Compound  Space group  Method  Remark  Mean coefficient of linear thermal expansion at T = 300 K [10⁻⁶/K]  expt.
tetragonal NbSrNO2  P4mm, no. 99  DFT-PBEsol  doubtful: two programs disagree under PBEsol  -1.232  -
β-Y2Si2O7  -  DFT-PBEsol  doubtful: two programs disagree under PBEsol  1.106  linear thermal expansion coefficient 4 10⁻⁶/K (powder, 293.15 to 1473.15 K, high-temperature X-ray diffraction)